Formula & Space group & System & experiment & Functional & Remark & Result \\
\hline
delafossite CuAlO2 & R-3m & at 16 GPa & CuAlO2 (delafossite, R-3m) at ambient pressure: thermal conductivity = 3.5 W/(m K) (298 K) & DFT (PBEsol) & doubtful & c-axis lattice thermal conductivity at 300 K 97.40 W/(m K) \\
Na2Sr2Ir2O9 & P321 & - & - & r2SCAN meta-GGA & - & largest site-resolved magnetic moment 0.96 μ_B; net magnetization 0.00 T; FM stabilisation energy against the most favourable competing order -156 meV per magnetic atom \\
LiICl2 & R-3m & - & - & r²SCAN+rVV10 & - & calculated bandgap 0.9 eV \\
ordered ZnS$_{0.5}$Se$_{0.5}$ & P3m1, #156 & - & - & DFT (PBE) & - & compression modulus 62 GPa \\
La$_{2}$MnGe$_{6}$ & Amm2, #38 & - & - & r2SCAN meta-GGA & - & crystallographic density D$_{x}$ 6.40 g/cm³; decomposition energy (negative if stable) 115 meV per atom; cohesive energy of the solid 4.26 eV atom⁻¹; DOS(E$_{F}$) 0.38 per eV per atom \\
KCdTl & Imma & - & - & r2SCAN meta-GGA & - & crystallographic density D$_{x}$ 6.29 g/cm³; decomposition energy (negative if stable) 58 meV per atom; cohesive energy of the solid 1.44 eV atom⁻¹; DOS(E$_{F}$) 0.47 per eV per atom \\
Al$_{3}$PAs$_{2}$ & P3m1, #156 & -2% biaxial strain parallel to (10-10) & - & DFT (PBEsol) & - & c 9.531 angstrom; crystallographic density D$_{x}$ 3.362 g/cm³; ⟨d$_{NN}$⟩ 2.390 angstrom; minimum distance from Al to its nearest neighbors 2.346 angstrom; longest Al bond length in the first coordination shell 2.436 angstrom; lattice strain Δd/d$_{0}$ of the (10-10) planes 1.448 % \\
Sm$_{2}$Cu$_{2}$Cd & P4/mbm, #127 & - & - & r2SCAN meta-GGA & 4f moments left out & magnetization M 0.0 μB per atom \\
Ti$_{2}$CS & P6$_{3}$/mmc, #194 & - & - & DFT (PBE) & - & density of states within about 0.2 eV of the Fermi energy 0.249 states/eV per atom \\
Cu & Fm-3m, #225 & at a pressure of 1.5 GPa & Cu (Fm-3m) at ambient pressure: volume = 11.58 Å³/atom (diffraction) & GFN1-xTB (tight binding) & - & volume per atom 14 Å3/atom \\
Ca$_{6}$HgSI$_{6}$Cl$_{6}$ & R-3, #148 & temperature: 300 & - & r2SCAN meta-GGA & - & highest principal lattice thermal conductivity (LTC) at 300 K from an r2SCAN phonon BTE calculation 0.55 W/(m K); lattice thermal conductivity along the least conductive direction at 300 K (BTE, r2SCAN) 0.53 W/(m K); max/min LTC anisotropy at 300 K (DFT-r2SCAN + BTE) 1.04; r2SCAN-BTE orientationally averaged lattice thermal conductivity at 300 K in the isotopically pure limit 0.54 W/(m K); mode-averaged phonon linewidth normalized by frequency at 300 K with the r2SCAN meta-GGA 5.5 %; wave-like tunneling fraction of the lattice thermal conductivity at 300 K calculated with r2SCAN 37 % \\
CsRb$_{2}$BiF$_{6}$ & Pmmm, #47 & - & - & HSE06 hybrid DFT & - & high-frequency relative permittivity 2.30; wavenumber of the softest optical phonon -42 cm⁻¹; frequency of the highest phonon mode 369 cm⁻¹ \\
In$_{2}$AlP$_{2}$As & I-4m2, #119 & - & - & PBE+D3 & - & volume per atom 25 Å3/atom \\
ordered Cs$_{0.5}$Rb$_{0.5}$WO$_{3}$F & P1, #1 & - & - & r2SCAN meta-GGA & - & volume per atom 16 Å3/atom \\
HfTaTeI7 & P-1 & - & - & HSE06 hybrid DFT & - & calculated bandgap 0.9 eV \\
ordered Ga$_{0.2}$Al$_{0.8}$P (11-20) & R3m, #160 & 3.9 Å thick film & - & HSE06 hybrid DFT & - & calculated bandgap 3.0 eV \\
NbWTaSi$_{6}$ & I4mm, #107 & - & - & r2SCAN meta-GGA & - & ΔE$_{f}$ -0.4 eV atom⁻¹ \\
K2S & Fm-3m & (111) surface, 12.9 Å film & - & HSEsol & - & calculated E$_{g}$^dir 3.025 eV \\
YRu2OsB2 & Cmmm & - & - & r2SCAN meta-GGA & - & bandwidth of hyperbolic dispersion 0.00 eV; metric chroma (C*) 11; color coordinate L* 73; CIE a* 11; CIELAB b* 2; lowest plasma energy ħω_p over all polarisations 3.77 eV \\
NaSn2P2 & R-3m & - & - & r2SCAN meta-GGA & - & volume per atom 24 Å3/atom \\
MnO & R-3m, #166 & - & ordered moment = 4.7 μB (NaCl type, rhombohedrally distorted, for Mn) & PBEsol+U & - & largest atomic spin magnetic moment 4.606 μ_B \\
K$_{3}$LiSiO$_{4}$ & C2, #5 & - & K3LiSiO4 (P21/c): volume = 15.41 Å³/atom (diffraction) & r2SCAN meta-GGA & - & volume per atom 16 Å3/atom \\
RbOsF$_{6}$ & R-3, #148 & - & - & r2SCAN meta-GGA & - & crystallographic density D$_{x}$ 5.10 g/cm³; decomposition energy (negative if stable) -166 meV per atom; cohesive energy of the solid 4.19 eV atom⁻¹ \\
SnReSe$_{4}$ & P3m1, #156 & at a pressure of 0.5 GPa & - & rev-vdW-DF2 & - & volume per atom 23 Å3/atom \\